{"formula": "SrRuO3 (Pnma, orthorhombic distorted perovskite, 300 K)", "source": "measured", "resistivity [μΩ cm]": 150}